r2SCAN+U run on La2MnRhO6 (P21/c) finished: calculated E_g = 0.59 eV
GW (G0W0@r2SCAN) run on Tl2PdCl4 (P4/mmm), start: r²SCAN finished: calculated E_g = 2.80 eV
WC run on TiWC (No. 156) finished: calculated E_g = 0.00 eV
DFT (LDA) run on B2 NiAl (Pm-3m) finished: calculated E_g = 0.00 eV [measured: band gap = 0 eV (CsCl structure, metallic, no gap)]
r2SCAN+U run on CsFeGeO4 (No. 173) finished: calculated E_g = 3.46 eV
DFT-HSE06 run on Rb2TlAlF6 (No. 225) finished: calculated E_g = 6.49 eV
DD-r2SCANH with spin-orbit coupling run on Cs2LiAlF6 (No. 225) finished: calculated E_g = 12.48 eV
rev-vdW-DF2 run on HfSSe (No. 160) finished: calculated E_g = 0.19 eV
r2SCAN+rVV10 run on KHgO (I4/mmm) finished: calculated E_g = 1.50 eV
DFT-HSE06 run on β-SrCN2 (R-3m) finished: calculated E_g = 4.35 eV
LDA (VWN) run on GaBP2 (No. 160), +3% biaxial strain in the (0001) plane finished: calculated E_g = 0.61 eV
DFT-r2SCAN run on KBiP2O7 (No. 63) finished: calculated E_g = 4.76 eV
DFT-r2SCAN run on Rb2Ba3O3F2 (No. 139) finished: calculated E_g = 2.63 eV
DFT-HSE06 run on Ba2BN2Cl (No. 166) finished: calculated E_g = 3.36 eV
DFT-HSE06 run on ordered Sn0.5Ge0.5O2 (No. 65) finished: calculated E_g = 2.84 eV
DFT-HSE06 run on Li2SnSe3 (Cc) finished: calculated E_g = 2.36 eV
DFT-HSE06 run on 6H-PbI2 finished: calculated E_g = 2.88 eV [measured: PbI2 (hexagonal, P-3m1): band gap = 2.3 eV (300 K, direct)]
DFT-r2SCAN run on B2 AuZn, +1% uniaxial strain along [111] finished: calculated E_g = 0.00 eV [measured: unstrained AuZn (CsCl type, Pm-3m): band gap = 0 eV (a metal, no gap)]
DFT-HSE06 run on SbOF (No. 11) finished: calculated E_g = 4.39 eV
DFT-HSE06 run on α-TeO2 finished: calculated E_g = 4.14 eV [measured: optical gap = 3.69 eV (from a Tauc plot for an indirect gap, at room temperature, by diffuse reflectance, on a powder)]
HSEsol run on vacancy-ordered double perovskite Cs2HfCl6 finished: calculated E_g = 5.53 eV [measured: optical gap = 5.6 eV (powder, photoluminescence excitation maximum of the intrinsic 375 nm emission)]
DFT-HSE06 run on B3AsSe6 (No. 157) finished: calculated E_g = 1.40 eV
DFT-r2SCAN run on (10-10) wurtzite Si0.5Ge0.5 surface, 16.9 Å film, hydrogen-capped finished: calculated E_g = 0.85 eV [measured: Si0.5Ge0.5 (alloy, amorphous): optical gap = 1.43 eV (film, hydrogenated a-Si,Ge:H, about 50 at.% Ge, magnetron sputtered, Tauc plot)]
DFT-PBEsol run on TaTiMo2 (No. 225) finished: calculated E_g = 0.00 eV